First-principles data

Ca₂MnO₃ (C2/m, No. 12), double counting: following, kelvin: 600; PBEsol+DMFT at 600 K; magnetic ions' share of the states at the poorer edge of the gap by DMFT, taken as 0 if there is no gap or a wide band sets it 24 %; mean lasting moment of the Mn atoms by DMFT 4.9 μB
La₄Ge₃ (I-43d, No. 220); PBEsol, at 300 K with vibrations; volume at 300 K with vibrations by PBEsol 28.33 Å³ per atom
CsSbB₂O₆ (Pna2₁, No. 33); DFT (r2SCAN); computed least direct gap 3.61 eV
Ca4Tl3F2 (I4/mmm); r2SCAN+rVV10; volume 23.4 Å³ per atom
ferroelastic Pb₃(PO₄)₂; r2SCAN+rVV10; density 7.56 g/cm³; energy above competing phases -21 meV/atom; cohesive energy 5.13 eV/atom; vs experimental value: density = 7.38 g/cm³ (low-temperature monoclinic, single crystal, directly measured density)
TaVTe (P4/nmm, No. 129), without spin polarization; r2SCAN+rVV10; density 9.92 g/cm³; cohesive energy 5.41 eV/atom; states at Fermi level 0.738 per eV per atom
TaRuNiAl (P4mm, No. 99); DFT (PBEsol); elastic Debye temperature 333.6 K
rhombohedral KNbO₃, 2 GPa; r2SCAN+rVV10; volume 12.7 Å³ per atom; vs experimental value: KNbO3 (P4mm) at ambient pressure: volume = 12.98 Å³/atom (diffraction)